Q: What does r2SCAN give for akimotoite (MgSiO3) (R-3) (+1.5% uniaxial strain along [0001])?
A: The volume is 8.8 Å³/atom.
In experiments on unstrained MgSiO3 (R-3), the volume is 8.75 Å³/atom (diffraction).

Task: estimate the r2SCAN result for NbFePt₃ (C2/c).
Answer: volume 15.2 Å³/atom

Task: estimate the PET-OMAD-S (machine-learned potential) result for AgCu (P4/mmm) (+1% axial strain in the [100] direction).
Answer: volume 14.0 Å³/atom

Q: What does r2SCAN give for Li17Al17As4Se8S20 (P-42m)?
A: The volume is 20.6 Å³/atom.

Task: estimate the vdW-DF2 result for silver(II) hexafluoroantimonate (P1̄).
Answer: volume 15.0 Å³/atom
In experiments on it, the volume is 14.65 Å³/atom (diffraction).

Q: What does r2SCAN give for Pd9Cu3B5 (P-62m)?
A: The volume is 12.0 Å³/atom.

Task: estimate the r²SCAN+rVV10 result for Zn₂PdCl₈ (C2/m).
Answer: volume 24.0 Å³/atom

Q: What does PBEsol give for orthorhombic iron disilicide (under biaxial strain of -3% in the (010) plane)?
A: The volume is 11.6 Å³/atom.
Measurements on unstrained FeSi2 (Cmce) find a volume of 12.54 Å³/atom (diffraction).

Task: estimate the r2SCAN result for Na₂Ba (P6/mmm).
Answer: volume 48.9 Å³/atom
Experimentally, Na2Ba (P63/mmc) has a volume of 47.33 Å³/atom (diffraction).

Task: estimate the r2SCAN result for Fe₂WSi (P4/mmm).
Answer: volume 12.3 Å³/atom

Q: What does r2SCAN give for Sc₄Ru₂PtSn (R3̄m)?
A: The volume is 17.9 Å³/atom.

Task: estimate the PBEsol result for CoPt₇ (Fm3̄m).
Answer: volume 14.6 Å³/atom